Simulation summary

r2SCAN gives Ba2HIO6 (Cm) a r2SCAN gap without the coupling of 3.07 eV.

r2SCAN gives Ca2BaCs3H9 (P-3m1) a r2SCAN gap without the coupling of 3.15 eV.

r2SCAN gives FrLaNb2O7 (P4/mmm) a r2SCAN gap without the coupling of 2.07 eV.

r2SCAN gives silver tetrathiotungstate (P-42m) a r2SCAN gap without the coupling of 1.24 eV.

r2SCAN predicts that SrLa2SnN4 (Cmcm) has a r2SCAN gap without the coupling of 0.83 eV.

r2SCAN gives strontium tantalum oxynitride (Cc) a r2SCAN gap without the coupling of 1.65 eV. Experimentally, SrTaO2N (I4/mcm) has a band gap of 2.1 eV.

r2SCAN gives AlCa2F7 (Pnma) a r2SCAN gap without the coupling of 8.17 eV.

r2SCAN predicts that Hf2ON2 (C2) has a r2SCAN gap without the coupling of 2.79 eV.

r2SCAN predicts that Rb3Se2S (P-62m) has a r2SCAN gap without the coupling of 1.23 eV.

r2SCAN predicts that CaGe2S4 (Pnma) has a r2SCAN gap without the coupling of 1.66 eV.

r2SCAN gives RbK3O2 (P-4m2) a r2SCAN gap without the coupling of 2.03 eV.

r2SCAN predicts that KNaTeO3·3H2O (P31c) has a r2SCAN gap without the coupling of 4.57 eV.

r2SCAN predicts that NaPO3 (P-1) has a r2SCAN gap without the coupling of 6.03 eV.

r2SCAN predicts that potassium tetrachlorogallate (Pnma) has a r2SCAN gap without the coupling of 5.16 eV.

r2SCAN predicts that Al2MoO6 (P42/mnm) has a r2SCAN gap without the coupling of 1.22 eV.

r2SCAN predicts that K4Sr(CN2)3 (Im-3m) has a r2SCAN gap without the coupling of 3.95 eV.

r2SCAN predicts that Tc3Se4I (P21/c) has a r2SCAN gap without the coupling of 1.03 eV.

r2SCAN predicts that BiB3S6 (P1) has a r2SCAN gap without the coupling of 1.25 eV.

r2SCAN predicts that C18H14N4S3 (C2/c) has a r2SCAN gap without the coupling of 1.85 eV.

r2SCAN predicts that KCs2Sb (P63/mmc) has a r2SCAN gap without the coupling of 0.63 eV.

r2SCAN gives C14H13NO6Zn (P-1) a r2SCAN gap without the coupling of 3.28 eV.

r2SCAN gives Ti4YLa3O14 (R-3m) a r2SCAN gap without the coupling of 3.30 eV.

r2SCAN gives BiPb2NaSe4 (P2/m) a r2SCAN gap without the coupling of 0.28 eV.

r2SCAN gives YAg2KBr6 (R3) a r2SCAN gap without the coupling of 2.66 eV.

r2SCAN gives KCa2(HPO4)(H2PO4)3·2H2O (P1) a r2SCAN gap without the coupling of 6.06 eV.

r2SCAN gives BiAlO3 (R3m) a r2SCAN gap without the coupling of 3.21 eV.

r2SCAN gives CsCu2Cl3 (Cmcm) a r2SCAN gap without the coupling of 2.34 eV. Experiment gives CsCu2Cl3 (Cmcm) an optical gap of 4.33 eV (film, 90 K, optical absorption).

r2SCAN predicts that C7H12N2O2 (P-1) has a r2SCAN gap without the coupling of 4.92 eV.

r2SCAN gives InBaNaSe3 (Cmcm) a r2SCAN gap without the coupling of 1.57 eV.

r2SCAN predicts that Ce2SrPN5 (I4/mcm) has a r2SCAN gap without the coupling of 0.61 eV.

r2SCAN gives C22H24N2O6 (P-1) a r2SCAN gap without the coupling of 1.54 eV.

r2SCAN predicts that Sn2Rb3Br4Cl3 (Imm2) has a r2SCAN gap without the coupling of 1.87 eV.